Computed values

| Formula | Symmetry | System | Functional | Remark | Result | observed |
|---|---|---|---|---|---|---|
| Ga2Mo2C | P63/mmc, #194 | - | PBEsol | - | calculated bandgap 0.00 eV | band gap 0 eV (metallic, no gap) |
| GdSi2/ZnO (0001) | - | - | r2SCAN | - | specific interfacial energy -3.95 J/m² | - |
| CaCd4 | Immm | - | r2SCAN | - | intensity reflection coefficient at 450 nm 62 %; intensity reflection coefficient at 550 nm 65 %; intensity reflection coefficient at 633 nm 66 %; intensity reflection coefficient at 650 nm 67 % | - |
| SnAg4Mg | Cmmm, #65 | - | r2SCAN | - | volume-specific absorption cross-section σ_abs/V of a small sphere in H₂O (400–700 nm) 15 μm²/μm³; volume-specific absorption cross-section σ_abs/V of a small sphere in H₂O (700–1350 nm) 4.4 μm²/μm³ | - |
| AlCuTeSe | I212121, #24 | - | r2SCAN | - | powder d_eff 8.93 pm/V; d_max for E(2ω) ∥ E(ω) 12.2 pm/V; Miller's delta 0.028 pm/V | - |
| Nb21.1La10.4O68.5 glass | - | - | r2SCAN+rVV10 | a learned potential made the glass | Cahill-Pohl minimum thermal conductivity at 300 K 0.80 W/m·K; Cahill-Pohl lower limit to the thermal conductivity at high T 0.87 W/m·K; compressional wave velocity 4.58 km s⁻¹; S-wave velocity 2.32 km s⁻¹ | - |
| ordered In0.5Al0.5P | P-4m2, #115 | interstitial Ar (Ar_i) | the study of a defect (r2SCAN, against HSE06's band edges) | - | defect formation enthalpy at mid-gap EF under the growth conditions most favourable to the defect 4.74 eV; interstitial formation energy at mid-gap (elemental reference) 4.74 eV | - |
| ZrPdPtTl | F-43m | - | r2SCAN | - | V/N 18.4 A^3/atom | - |
| NpAl4 | Imma | (100) surface, 8.8 Å film | PBEsol | not the ground state; doubtful | DOS near EF (about ±0.2 eV) 1.875 states/eV per atom; spin polarization ratio near the Fermi energy 67.78 % | - |
| FePd14Au | Amm2 | - | r2SCAN + SOC | - | MAE density 0.57 MJ/m³; magnetic anisotropy energy (MAE) 0.85 meV per magnetic atom; magnetic anisotropy field HK 3.6 T; magnetic hardness parameter 2.11; BH_max limit 32 kJ/m³; spin-only magnetisation 0.40 T | - |
| InAsS4 | I-4, #82 | Si dopant on an As site (Si_As) | r2SCAN+rVV10 with HSE06 band edges | - | full width at half maximum of the emission band at 300 K for electron capture at charge 0 0.48 eV | - |
| boron monoarsenide | - | Pt diffusing interstitially, zinc-blende, net charge 0 | r2SCAN | this method missed its lab check | barrier to long-range migration in 3D 1.08 eV | - |
| TiAu3KSe4 | P-43m, #215 | - | HSE06 | - | calculated minimum direct band gap 1.67 eV; calculated band gap with SOC 0.85 eV; calculated Eg^dir (with SOC) 1.48 eV | - |
| CuPdBa6 | P-31c, #163 | - | r2SCAN | - | net magnetization 0.00 μB per atom | - |
| Co6Ta7 mu phase | - | - | PBEsol | - | E_form -0.28 eV per atom | - |
| CuAgSb | F-43m, #216 | -4.5% biaxial strain in the (001) plane | LDA+SOC | - | DOS near EF (about ±0.2 eV) 0.354 states/eV per atom; average Fermi velocity 8.985 10⁵ m/s | - |